First-principles data

ordered BaS0.5Se0.5 (R-3m), -1.6% uniaxial strain parallel to [0001] / TPSS / theoretical smallest direct gap: 2.313 eV
MgZn2Cl6 (C2/m), under biaxial strain of -1.5% in the (001) plane / vdW-DF-cx / theoretical smallest direct gap: 4.897 eV
ScKF4 (P4/mmm) / HSE06 / theoretical smallest direct gap: 7.675 eV
Ba4Zr3PbO12 (Im-3m) / GW (G₀W₀@HSE06) / theoretical smallest direct gap: 4.265 eV
ordered PbHf0.5Ti0.5O3 (Imm2), under 12 GPa / r²SCAN / theoretical smallest direct gap: 2.147 eV
3R-MoSe2 (R3m), +1.5% uniaxial strain along [11-20] / r2SCAN+D3(BJ) / theoretical smallest direct gap: 1.500 eV [observed: unstrained MoSe2 (P63/mmc): smallest direct gap 1.47 eV (single crystal, optical absorption)]
HfTi2GeC4 (P3m1), lattice fixed to that of HfTi2SiC4 / LDA / theoretical smallest direct gap: 0.913 eV
Pb3SnSe4 (R-3m) / LDA (remark: doubtful: the gap is so narrow that the bands may be crossed or inverted) / theoretical smallest direct gap: 0.038 eV
Na4GaI5 (C2/m) / HISS / theoretical smallest direct gap: 4.278 eV
mercurous nitrite (P2_1/c) / rVV10 / theoretical smallest direct gap: 1.927 eV
AlB3P4 (Cm), under biaxial strain of +1.6% in the (010) plane / WC / theoretical smallest direct gap: 0.638 eV
NaMg2AlSeS3 (Cm), (010)-plane biaxial strain: +2%, cell clamped out of plane / HSE06 / theoretical smallest direct gap: 4.026 eV / energy relative to the unstrained cell: 5.769 meV/atom / mean in-plane stress, positive in tension: 1.988 GPa
GeSb4S7 (P-3m1) / HSE06 / theoretical smallest direct gap: 0.783 eV / hole mass (harmonic mean over directions): 0.496 m_e
ordered Hg0.5Zn0.5S (Pmc2_1), (010) surface plane, 13.8 Å slab / TASK / theoretical smallest direct gap: 2.010 eV
ordered Si0.5Ge0.5 (P4_322) / GFN1-xTB (tight binding) / theoretical smallest direct gap: 0.239 eV
GaAlSSe2 (Cc) / HSE12s+SOC / theoretical smallest direct gap: 3.267 eV
NbRu2Al (Fm-3m), +1% biaxial strain in the (001) plane / HSE06 (remark: doubtful) / theoretical smallest direct gap: 0.545 eV
Lu2In2GaN5 (R-3m) / r2SCAN+D3(BJ) / theoretical smallest direct gap: 1.782 eV
LaAlSe2 (Cm) / evGW0@r2SCAN / theoretical smallest direct gap: 2.049 eV / median energy of the optical transitions: 5.434 eV
Mg2PbSiP4 (I-4), lattice fixed to that of Mg2PbSiAs4 / HSE06 / theoretical smallest direct gap: 1.507 eV
ordered SnZnTe0.5S0.5Se (P3m1), under 2 GPa / HSE06 / theoretical smallest direct gap: 0.286 eV
ordered In0.25Ga0.75As0.25P0.25Sb0.5 (I2_12_12_1) / HSE12s / theoretical smallest direct gap: 0.710 eV
Al6P3AsSb2 (P3m1), +1% [0001] uniaxial strain, lateral dimensions fixed / HSE06 / theoretical smallest direct gap: 0.821 eV
C14H10 (P2_1), under 2 GPa / N12-SX / theoretical smallest direct gap: 3.441 eV